Computed values

Ga2GeS (I-42d) by r2SCAN => volume 22 Å³ per atom
MgZnO2 (Pm) by r2SCAN => volume 12 Å³ per atom
ScZrMo4 (F-43m) by r2SCAN => volume 18 Å³ per atom
BeK4P2 (R-3m) by PBEsol => volume 31 Å³ per atom [experiment: volume = 32.36 Å³/atom (diffraction)]